First-principles data

We ran PET-OMAD-S (machine-learned potential) on LaInSe2 [P2_1/m] and found that its volume is 26.0 Å³/atom.
When orthorhombic FeSi2 is calculated with optB86b-vdW, the volume is 12.4 Å³/atom. When FeSi2 (Cmce) is measured, the volume is 12.54 Å³/atom (diffraction).